Computed values

compound; space group; case; theory; result; measured
BiCCe3; Pm-3m; -; r²SCAN; "hull distance 5 meV/atom; atomisation energy per atom 4.99 eV atom⁻¹; DOS(EF) 1.44 per eV per atom; bare Sommerfeld coefficient 17.00 mJ/(mol K²); D_calc 8.19 g/cc; ΔEf with SOC -0.610 eV atom⁻¹"; -
Cl8H2SbTl; P-1; -; r2SCAN+rVV10; "heat capacity Cv at 50 K 115 J/(mol K); heat capacity Cv at 100 K 181 J/(mol K); heat capacity Cv at 200 K 241 J/(mol K); heat capacity Cv at 298 K 262 J/(mol K); heat capacity Cv at 600 K 278 J/(mol K); heat capacity Cv at 1000 K 286 J/(mol K)"; -
intermetallic KBaHg4; Imm2; -; r²SCAN; "hull distance 7 meV/atom; atomisation energy per atom 1.22 eV atom⁻¹; DOS(EF) 0.66 per eV per atom; bare Sommerfeld coefficient 9.36 mJ/(mol K²); D_calc 8.68 g/cc; ΔEf with SOC -0.467 eV atom⁻¹"; -
zirconium indium nitride Zr3InN; Pmmm; -; r²SCAN; "hull distance 78 meV/atom; atomisation energy per atom 5.83 eV atom⁻¹; DOS(EF) 0.64 per eV per atom; bare Sommerfeld coefficient 7.60 mJ/(mol K²); D_calc 7.13 g/cc"; -
tantalum cobalt arsenide TaCo2As3; P-6m2; -; PET-OMat, harmonic, on a structure that the potential relaxed and DFT didn't; "upper-to-lower edge frequency ratio of the lowest phonon band gap (machine-learning potential, 1 if no gap) 1; zero-point energy from a machine-learned potential 30.2 meV/atom; MLIP vibrational entropy S_vib at 298 K 204.0 J/(mol K)"; -
intermetallic SrMg11Al; C2/m; -; r²SCAN; "hull distance 10 meV/atom; atomisation energy per atom 1.91 eV atom⁻¹; DOS(EF) 0.40 per eV per atom; bare Sommerfeld coefficient 12.1 mJ/(mol K²); D_calc 2.03 g/cc"; -
magnesium silver germanide Mg2AgGe2; P4/mbm; -; r²SCAN; "hull distance 130 meV/atom; atomisation energy per atom 2.89 eV atom⁻¹; DOS(EF) 0.29 per eV per atom; bare Sommerfeld coefficient 3.35 mJ/(mol K²); D_calc 5.24 g/cc"; -
rhombohedral BiFeO3; R3c; -; r2SCAN+U; "equilibrium volume at 300 K 12.66 A^3/atom; ρ(300 K) 8.21 g/cc; B_static 107 GPa; bulk modulus of elasticity at 0 K 103 GPa; bulk modulus of elasticity at 300 K 99 GPa; constant-pressure heat capacity at 300 K 103.5 J/(mol K)"; volume = 12.46 Å³/atom (298 K, diffraction), density = 8.31 g/cm³ (polycrystal, pycnometer), bulk modulus = 100 GPa (powder, synchrotron XRD in a diamond anvil cell at room temperature)
nickel vanadium telluride NiVTe2; Cmce; -; r2SCAN+rVV10; "hull distance 13 meV/atom; atomisation energy per atom 4.12 eV atom⁻¹; DOS(EF) 0.27 per eV per atom; bare Sommerfeld coefficient 2.56 mJ/(mol K²); D_calc 6.91 g/cc; ΔEf with SOC -0.401 eV atom⁻¹"; -
Ta4CrC4; I4/m; -; PBEsol+DMFT; γ 10.890 mJ/(mol K²); -
MgZn7Se8; F-43m; -; r2SCAN, harmonic, at constant volume; constant-volume heat capacity at 298 K (r2SCAN, harmonic approximation) 376 J/(mol K); -
BaLaPd2Sn4; Amm2; -; r²SCAN; "hull distance 9 meV/atom; atomisation energy per atom 4.20 eV atom⁻¹; DOS(EF) 0.40 per eV per atom; bare Sommerfeld coefficient 7.60 mJ/(mol K²); D_calc 7.50 g/cc; ΔEf with SOC -0.796 eV atom⁻¹"; -
lanthanum nickel arsenide LaNiAs; P6_3/mmc; -; PBEsol+DMFT; γ 3.078 mJ/(mol K²); -
Ba2BeP2; Ibam; -; r2SCAN+rVV10; "heat capacity Cv at 50 K 39.0 J/(mol K); heat capacity Cv at 100 K 71.5 J/(mol K); heat capacity Cv at 200 K 102.0 J/(mol K); heat capacity Cv at 298 K 113.0 J/(mol K); heat capacity Cv at 600 K 121.5 J/(mol K); heat capacity Cv at 1000 K 123.5 J/(mol K)"; -
VMo; Pm-3m; -; r²SCAN; "hull distance 0.0 meV/atom; atomisation energy per atom 5.28 eV atom⁻¹; DOS(EF) 0.61 per eV per atom; bare Sommerfeld coefficient 2.88 mJ/(mol K²); D_calc 8.54 g/cc"; -
intermetallic Ca7Pd4Sn13; P4/m; -; r²SCAN; "hull distance 20 meV/atom; atomisation energy per atom 3.69 eV atom⁻¹; DOS(EF) 0.39 per eV per atom; bare Sommerfeld coefficient 22.1 mJ/(mol K²); D_calc 6.12 g/cc; ΔEf with SOC -0.635 eV atom⁻¹"; -
yttrium hafnium nitride YHf3N4; Cmmm; -; r2SCAN, harmonic; "ratio of the frequencies just above and just below the lowest phonon gap in r2SCAN (1 for a gapless spectrum) 1.56; phonon zero-point energy computed with the r2SCAN functional 58.9 meV/atom; vib. entropy (298 K, r2SCAN) 175.2 J/(mol K)"; -
yttrium cobalt nickel boride YCoNiB2; I-4m2; -; r²SCAN; "hull distance 50 meV/atom; atomisation energy per atom 5.69 eV atom⁻¹; DOS(EF) 0.42 per eV per atom; bare Sommerfeld coefficient 5.00 mJ/(mol K²); D_calc 6.47 g/cc"; -
RbNbOBr4; C2; -; r2SCAN+rVV10; "heat capacity Cv at 50 K 77.7 J/(mol K); heat capacity Cv at 100 K 122.5 J/(mol K); heat capacity Cv at 200 K 151.9 J/(mol K); heat capacity Cv at 298 K 161.7 J/(mol K); heat capacity Cv at 600 K 170.1 J/(mol K); heat capacity Cv at 1000 K 172.9 J/(mol K)"; -
intermetallic SrCaZn2In2; P-3m1; -; r²SCAN; "hull distance 9 meV/atom; atomisation energy per atom 2.40 eV atom⁻¹; DOS(EF) 0.29 per eV per atom; bare Sommerfeld coefficient 4.08 mJ/(mol K²); D_calc 5.29 g/cc"; -
AsFe2NbPZr; Pmn2_1; -; PBEsol+DMFT; γ 11.712 mJ/(mol K²); -
gadolinium hafnium oxide Gd2HfO5; Cmcm; -; r²SCAN; "heat capacity Cv at 50 K 31.2 J/(mol K); heat capacity Cv at 100 K 75.2 J/(mol K); heat capacity Cv at 200 K 132.8 J/(mol K); heat capacity Cv at 298 K 160.8 J/(mol K); heat capacity Cv at 600 K 188.0 J/(mol K); heat capacity Cv at 1000 K 195.2 J/(mol K)"; -
barium uranium oxide BaU4O10; I4/mmm; -; r2SCAN+U; "hull distance 91 meV/atom; DOS(EF) 0.20 per eV per atom; bare Sommerfeld coefficient 7.2 mJ/(mol K²); D_calc 9.85 g/cc; electronic density of states N(EF) with SO coupling 0.23 per eV per atom"; -
ZrRhPtZn; I-4m2; -; r²SCAN; "hull distance 4 meV/atom; atomisation energy per atom 5.48 eV atom⁻¹; DOS(EF) 0.29 per eV per atom; bare Sommerfeld coefficient 2.68 mJ/(mol K²); D_calc 11.96 g/cc; ΔEf with SOC -0.898 eV atom⁻¹"; -
TaAgAu4; P4/mmm; -; r²SCAN; "hull distance 14 meV/atom; atomisation energy per atom 4.16 eV atom⁻¹; DOS(EF) 0.44 per eV per atom; bare Sommerfeld coefficient 6.18 mJ/(mol K²); D_calc 17.09 g/cc; ΔEf with SOC -0.083 eV atom⁻¹"; -
iron palladium antimonide Fe3PdSb8; P2/m; -; r²SCAN; "hull distance 58 meV/atom; atomisation energy per atom 3.24 eV atom⁻¹; DOS(EF) 0.18 per eV per atom; bare Sommerfeld coefficient 5.2 mJ/(mol K²); D_calc 8.07 g/cc; ΔEf with SOC -0.032 eV atom⁻¹"; -
Pt3Ga5Ge; C2/c; -; r²SCAN; "hull distance 4 meV/atom; atomisation energy per atom 4.48 eV atom⁻¹; DOS(EF) 0.40 per eV per atom; bare Sommerfeld coefficient 8.55 mJ/(mol K²); D_calc 10.61 g/cc; ΔEf with SOC -0.568 eV atom⁻¹"; -
magnesium hafnium tungsten oxide MgHfWO6; P4_2nm; -; r²SCAN; "S_vib at 50 K 11.7 J/(mol K); S_vib at 100 K 39.6 J/(mol K); S_vib at 200 K 106.2 J/(mol K); S_vib at 298 K 165.6 J/(mol K); S_vib at 600 K 297.9 J/(mol K); S_vib at 1000 K 406.8 J/(mol K)"; -
intermetallic Co3PdNi4; C2/m; under an applied pressure of 5 GPa; PBEsol+DMFT; γ 166.40 mJ/(mol K²); -
Ru2GaP; P4/mmm; -; r²SCAN; "hull distance 117 meV/atom; atomisation energy per atom 5.10 eV atom⁻¹; DOS(EF) 0.19 per eV per atom; bare Sommerfeld coefficient 1.84 mJ/(mol K²); D_calc 9.76 g/cc"; -
Ni3Sb; -; -; r²SCAN; "(V_compound − V_elements)/V_elements -20.6 %; formation enthalpy -38.88 kJ/mol; signed distance to the convex hull of competing phases (negative if stable) 10.4 kJ/mol"; -
schreibersite (Fe2NiP); -; -; r²SCAN; "hull distance 26 meV/atom; atomisation energy per atom 4.65 eV atom⁻¹; DOS(EF) 0.50 per eV per atom; bare Sommerfeld coefficient 4.68 mJ/(mol K²); D_calc 7.42 g/cc"; -